Calculated properties

At the r2SCAN+U+rVV10 level, K5TiCl8 (space group No. 65) shows an energy above the convex hull of 47 meV atom⁻¹ and a density of 1.89 g/cm³.

According to rVV10, InSbS4 (space group No. 12) (remark: doubtful: it includes the strain energy of another functional's geometry) has a ΔH_f of -0.33 eV per atom.

At the r²SCAN level, Na2AuSn3 (space group No. 194) shows a DOS(E_F) (with SOC) of 0.16 per eV per atom.

At the r²SCAN level, ScZrGa6 (space group No. 123) shows a Sc-3d N(E_F) per eV per Sc atom of 0.38, a Zr-4d N(E_F) per eV per Zr atom of 0.37, a Ga-4s N(E_F) per eV per Ga atom of 0.080 and a Ga-4p N(E_F) per eV per Ga atom of 0.16.

According to r²SCAN, potassium tetratitanate (space group No. 12) (at 300 K) has a percentage ratio of third-order to harmonic forces under classical thermal sampling of 15, a percentage share of four-phonon interactions in the scattering of heat-conducting phonons of 10 and a coherence contribution to lattice thermal conductivity in percent of 24.

According to GGA-PBEsol, MgTlO6Br (space group No. 149) (on the lattice of MgTlO6I) has a lowest zone-centre optic mode frequency (negative when imaginary) of 75.86 cm^-1.

According to r2SCAN+rVV10 with HSE06 band edges, the BaF2(110) [Fm-3m]/Ba3In2O6(001) [I4/mmm] heterojunction has a ΔE_v (BaF2 relative to Ba3In2O6) of -3.81 eV and a ΔE_c (BaF2 relative to Ba3In2O6) of 2.91 eV.

According to r²SCAN, PtAuSn2 (space group P-3m1) has a width of the photon-energy range with hyperbolic dispersion of 0.00 eV and an average interband ε₂ between 800 and 2500 nm of 35.

At the HSE06+D3 level, sodium metaborate (space group No. 167) shows a V/N of 10.5 A^3/atom. Measurements on it find a volume of 11.08 Å³/atom (diffraction).

According to r²SCAN, La2Ag3InGa4 (space group No. 115) has an ε″ (interband, 3 eV) of 12 and an ε″ (interband, 5 eV) of 6.4.

According to r²SCAN, AuInSe2 (space group No. 113) has an RMS displacement per Cartesian direction of Se atoms at 0 K of 4.6 pm, an RMS displacement per Cartesian direction of Se atoms at 300 K of 13.7 pm, an RMS displacement per Cartesian direction of In atoms at 0 K of 4.5 pm, an RMS displacement per Cartesian direction of In atoms at 300 K of 14.3 pm, an RMS displacement per Cartesian direction of Au atoms at 0 K of 4.3 pm and an RMS displacement per Cartesian direction of Au atoms at 300 K of 15.0 pm.

At the r2SCAN with spin–orbit coupling level, CrVSe3 (space group No. 148) shows a μ_orb of V (spins ∥ a) of -0.034 Bohr magnetons.

According to r²SCAN, RbCu2VS4 (space group No. 40) (remark: signs depend on the cell's orientation) has an electronic EO coefficient r33^el of 0.99 pm/V, an electronic EO coefficient r42^el of 1.18 pm/V, an electronic EO coefficient r23^el of 1.57 pm/V, an electronic EO coefficient r51^el of -0.74 pm/V and an electronic EO coefficient r13^el of -0.90 pm/V.

At the r²SCAN level, V4Co5As5 (space group No. 82) shows a single-crystal elastic constant C11 of 281 GPa, a single-crystal elastic constant C12 of 118 GPa, a single-crystal elastic constant C13 of 126 GPa, a single-crystal elastic constant C33 of 281 GPa, a single-crystal elastic constant C44 of 96.5 GPa and a single-crystal elastic constant C66 of 85.8 GPa.

According to r²SCAN, Ti2Pt2InBi (space group No. 43) has a lattice constant a of 8.848 angstrom, a length of lattice vector b of 8.851 angstrom and a unit cell dimension c of 12.56 angstrom.

According to r²SCAN, YZrRu6B4 (space group No. 47) has a single-crystal elastic constant C11 of 430 GPa, a single-crystal elastic constant C12 of 151 GPa, a single-crystal elastic constant C13 of 171 GPa, a single-crystal elastic constant C22 of 390 GPa, a single-crystal elastic constant C23 of 205 GPa and a single-crystal elastic constant C33 of 385 GPa.